Bi3GaS6 [Cmc21, no. 36], V_Ga | r²SCAN+rVV10 with HSE06 band edges (remark: further charges may be stable) | ZPL position for hole capture by a center of charge +2 1.34 eV
B6Li [Pm-3m, no. 221] | DFT-r2SCAN | magnetic moment per atom 0.00 μB per atom
2H-CuO2Sc [P63/mmc, no. 194], uniaxial [0001] strain of +1% | DD-r²SCANH | computed Eg (direct) 4.145 eV; vs expt.: unstrained CuO2Sc (3-layer polytype, R-3m): optical gap 3.88 eV (powder, UV-vis absorption spectra)
B6Ba2O12Pb [R-3c, no. 167] | DFT-r2SCAN | in-plane (ab) hole effective mass 2.5 m_e | effective mass of holes in the c direction 11 m_e
Rb3TaTe4 [I-43m, no. 217] | r²SCAN+rVV10 | tellurium 5p occupation number per atom 4.8 | DOS-weighted average of E − E_VBM over occupied Te 5p states -1.33 eV
EuNi2P4(0 1 0) surface [Fddd, no. 70], terminated by 2 P, with EuNi2 beneath | DFT-r2SCAN | surface energy per unit area 1.11 J m⁻²
GeInRh [P-62m, no. 189] | DFT-r2SCAN | real part ε1 of the complex permittivity for 633 nm light -6.7 | imaginary permittivity ε″ at 633 nm 17
Ge2SY3 [Immm, no. 71] | DFT-r2SCAN | Im ε_inter at ħω = 0.5 eV 34 | Im ε_inter at ħω = 0.75 eV 22 | Im ε_inter at ħω = 1 eV 14 | Im ε_inter at ħω = 1.25 eV 14 | Im ε_inter at ħω = 1.5 eV 10 | Im ε_inter at ħω = 2 eV 8.8
Ba2OS [Pnma, no. 62] | r²SCAN+rVV10 | mean atoms-in-molecules (AIM) charge on Ba 1.45 e | mean atoms-in-molecules (AIM) charge on O -1.47 e | mean atoms-in-molecules (AIM) charge on S -1.44 e
CdSe3TeZn3 [Pmm2, no. 25] | DFT-HSE06 | enthalpy of formation -0.77 eV/atom
O4TaV [C2/m, no. 12] | LDA+U | maximum local spin moment 1.812 Bohr magnetons
Al2CdSe4 [Fd-3m, no. 227] | DFT-r2SCAN | enthalpy of formation -0.92 eV/atom
GaZn5 [Cmmm, no. 65] | DFT-r2SCAN | bare intraband plasma frequency ħω_p 11.34 eV | smallest principal Drude plasma energy ħω_p 11.11 eV | position of the lowest plasmon resonance 12.68 eV | negative of the ratio of the real to the imaginary part of the permittivity at 633 nm 4.3 | absorptance averaged over the solar spectrum in the opaque limit 9 % | visible light transmission (VLT) through a 10 nm film 20 %
parakeldyshite (Na2O7Si2Zr), calculated at 300 K | DFT-r2SCAN | lattice thermal conductivity along the a axis within a single 100 nm grain 1.9 W/(m K) | lattice thermal conductivity along the b axis within a single 100 nm grain 1.7 W/(m K) | lattice thermal conductivity κL of an individual 100 nm crystallite along the c axis 1.7 W/(m K)
Pr3Sn5 [Cmcm, no. 63], praseodymium 3d core state, reference: fcc praseodymium, in space group 225 | DFT-r2SCAN | core-level shift 0.75 eV | initial-state BE shift 0.53 eV | final-state relaxation component of ΔBE 0.22 eV
AsBr3Ca6N2 [C2/m, no. 12] | DFT-r2SCAN | distance to the convex hull 44 meV atom⁻¹ | atomization energy per atom 4.06 eV/atom | density 3.52 g/cm3
InLuSe2 [Cm, no. 8] | DFT-r2SCAN (remark: without LO-TO splitting) | highest phonon wavenumber at q = 0 (without LO–TO splitting) 168 cm-1
As2ClLu5O10 [C2/m, no. 12] | r²SCAN shifted to the HSE06 gap | n(589 nm) at 3° from c 2.03 | refractive index along the b axis at 589 nm 2.11 | refractive index (589 nm, nearly ⊥ bc plane) 2.12
HfLa2Pt2Zr [Ibam, no. 72] | DFT-r2SCAN | zirconium 4d occupation number per atom 3.0 | centroid of the occupied Zr 4d PDOS (EF = 0) -2.36 eV | platinum 5d occupation number per atom 8.7 | centroid of the occupied Pt 5d PDOS (EF = 0) -4.03 eV
O6Si2Zr [C2/c, no. 15], V_Zr | r²SCAN with HSE06 band edges (remark: further charges may be stable) | ZPL position for hole capture by a center of charge -3 3.57 eV
AsBa24O40Si7 [I-4m2, no. 119] | r²SCAN0 | V/N 16.6 Å3/atom
LuScB2O6 [R-3] | DFT-r2SCAN | V/N 10.6 Å3/atom
O6Sc2Te [P42/mnm, no. 136], Te_i | r²SCAN with HSE06 band edges (remark: further charges may be stable) | emission FWHM at 300 K for hole capture in charge state +3 0.73 eV
EuThGe2O7 [C2] | DFT-r2SCAN | 2p-projected local density of states at the Fermi level per eV per oxygen atom 0.001
GaKRb2Sb2 [Ibam, no. 72], Mössbauer hyperfine parameters of 121Sb | r²SCAN+rVV10 | Sb isomer shift δ (vs. InSb) 0.56 mm/s | e²qQ for Sb 11.48 mm/s | Vzz(Sb) -26.2 ×10²¹ V/m² | EFG asymmetry parameter η at the Sb site 0.34
AlAu3La2 [Fmmm, no. 69] | DFT-r2SCAN | enthalpy of formation -0.84 eV/atom
Ti2NbZnN [P4/mmm] | DFT-r2SCAN | average Bader volume of Ti 11.5 Å³ | average Bader volume of Nb 16.9 Å³ | average Bader volume of Zn 19.8 Å³ | average Bader volume of N 10.7 Å³
HPSe3Tl [C2/m, no. 12] | r²SCAN+rVV10 | Vzz(Tl) -3.91 ×10²¹ V/m² | EFG asymmetry parameter η at the Tl site 0.21 | Vzz(P) -1.01 ×10²¹ V/m² | EFG asymmetry parameter η at the P site 0.75 | Vzz(H) 0.37 ×10²¹ V/m² | EFG asymmetry parameter η at the H site 0.23
Mg2MnAu9 [P4/mmm] | DFT-HSE06 (remark: doubtful) | density of states within about 0.4 eV of the Fermi energy 0.235 states/eV per atom
Cl6K2PbSn [R3, no. 146] | r²SCAN+rVV10 | in-plane (ab) hole effective mass 0.80 m_e | effective mass of holes in the c direction 1.2 m_e
O6Sn3W [C2/c, no. 15] | r²SCAN+rVV10 | enthalpy of formation -1.80 eV/atom
B in place of Ge or Si at the interface of SiO2 on Si0.5Ge0.5(001), 0.81×10¹⁴ per cm² | DFT-r2SCAN (remark: includes band bending; an idealized interface; this method failed its lab check) | ΔV_dopant (electron energy, SiO2 − Si0.5Ge0.5) 0.39 eV